Calculated properties

Q: What does HSE give for K2NaCdF6 [P21/c]?
A: The calculated band gap is 0.44 eV.

Task: estimate the r²SCAN result for CoTi$_{2}$ [I4/mmm, no. 139].
Answer: calculated band gap 0.00 eV
Experimentally, CoTi2 (Fd-3m) has a band gap of 0 eV (a metal, no gap).